First-principles data

Formula  Space group  System  Theory  Remark  Result  experiment
Ca3MgTe4  P4/mmm  (111) surface, ending in CaTe over CaTe and MgTe and, on the other side, ending in CaTe over MgTe  r²SCAN+rVV10  -  mean surface energy 0.52 J/m²; mean tensile surface stress averaged over directions 0.4 N/m  -
monoclinic InS4Sb  P2/m  negative charge carriers (e⁻)  r²SCAN+SOC  The undoped crystal's own electrons and holes change the coefficient by 10 μV/K or more up to 10¹⁸ per cm³ at 600 K and up to 10¹⁹ at 900 K, and the second set's often at heavier doping and lower temperature too. Those values hang on the gap, and on giving electrons and holes the same relaxation time. r2SCAN usually makes a gap too narrow. HSE06 gives these bands a gap of 1.13 eV  Seebeck coefficient at 900 K (doping 1e+18 per cm³) -186 μV/K; Seebeck coefficient at 900 K (doping 1e+19 per cm³) -332 μV/K; Seebeck coefficient at 900 K (doping 1e+20 per cm³) -233 μV/K; Seebeck coefficient at 900 K (doping 1e+21 per cm³) -93 μV/K  -
La2CoS  Cmcm  -  r²SCAN+rVV10  -  states at the Fermi level per eV per atom of its element (La 5d) 0.49; states at the Fermi level per eV per atom of its element (La 4f) 0.083; states at the Fermi level per eV per atom of its element (Co 3d) 0.30; states at the Fermi level per eV per atom of its element (S 3p) 0.050  -
cubic RbBr(100) on a rock-salt KI(100) substrate  -  -  r²SCAN+rVV10  -  work of separation 0.326 J/m²; shortest distance across 3.36 Å; interface dipole -0.653 eV  -
TaSi2  P3112  V substituting for Si, 1 in 18  vdW-DF-cx  -  density of states within about 0.4 eV of the Fermi level 0.352 states/eV per atom  -
orthorhombic intermetallic Nb12In3Ga  Pmmm  -  DFT-r2SCAN  -  states at the Fermi level per eV per atom of its element (Nb 4d) 1.55; states at the Fermi level per eV per atom of its element (In 5s) 0.036; states at the Fermi level per eV per atom of its element (In 5p) 0.44; states at the Fermi level per eV per atom of its element (Ga 4s) 0.051; states at the Fermi level per eV per atom of its element (Ga 4p) 0.42  -
monoclinic Na2CeMgS4 (sodium cerium magnesium sulfide)  P2/m  -  r²SCAN+SOC  -  valence spin splitting 0.00 meV; valence spin splitting coefficient α 0.00 eV Å; conduction spin splitting 0.00 meV; conduction spin splitting coefficient α 0.00 eV Å  -
triclinic CK5O3Se3Tl  P-1  -  DFT-r2SCAN  -  volume 24.1 Å³/atom  volume = 23.50 Å³/atom (100 K, diffraction)
In3AlAs4  Pmm2  -  MACE-MPA-0 (machine-learned potential)  -  lowest optical phonon at the zone centre (negative if imaginary) 49.42 cm⁻¹  -
tetragonal Ba2Ca2Bi2O (barium calcium bismuth oxide)  I4/mmm  -  r²SCAN+rVV10  -  mean Bader charge (Ba) 1.28 e; mean Bader charge (Ca) 1.42 e; mean Bader charge (Bi) -1.92 e; mean Bader charge (O) -1.55 e  -
trigonal AlSe3Si  P-31m  hole-type charge carriers  HSE06+SOC  -  Seebeck coefficient at 300 K (doping 1e+18 per cm³) 673 μV/K; Seebeck coefficient at 300 K (doping 1e+19 per cm³) 475 μV/K; Seebeck coefficient at 300 K (doping 1e+20 per cm³) 277 μV/K; Seebeck coefficient at 300 K (doping 1e+21 per cm³) 86 μV/K  -
cubic intermetallic Fe15Pd  Pm-3m  -  DFT-PBEsol  -  electron phonon coupling lambda (carriers by spin, minority) 0.38; transport electron phonon coupling (carriers by spin, minority) 0.42  -
orthorhombic MgSn2O3 (magnesium tin oxide)  Pnma  -  DFT-r2SCAN  -  density 5.47 g/cm³; energy above competing phases 98 meV/atom; cohesive energy 4.60 eV/atom  -
cubic ZrRh3(110) on a hexagonal Hf5Si3(10-10) substrate  -  -  r²SCAN+rVV10  -  work of separation 5.72 J/m²; shortest distance across 2.30 Å; contact potential 0.65 eV  -
Ca2Pd4InAs3  P-4m2  -  DFT-r2SCAN  -  shear modulus 26.0 GPa; Young's modulus 71.5 GPa; Poisson ratio 0.38; density 7.18 g/cm³; hydrostatic bulk modulus 93.3 GPa; universal anisotropy index 0.21  -
monoclinic Cr2TaSe6 (chromium tantalum selenide)  C2/m  -  DFT-HSE06  -  calculated band gap 0.00 eV  -